Calculated properties

At the r²SCAN+rVV10 level, TlInS2 (I-42d) shows a volume per atom of 27.4 Å³ per atom. In experiments on TlInS2 (P63/mmc), the volume is 23.63 Å³/atom (diffraction). At the r²SCAN level, Pt9Zn2In (P4/mmm) shows a volume per atom of 15.2 Å³ per atom. At the r²SCAN+rVV10 level, Au2GeTe3 (Cmc2_1) shows a volume per atom of 29.9 Å³ per atom. According to r²SCAN, Y4MgZn2Al (R-3m) has a volume per atom of 24.1 Å³ per atom.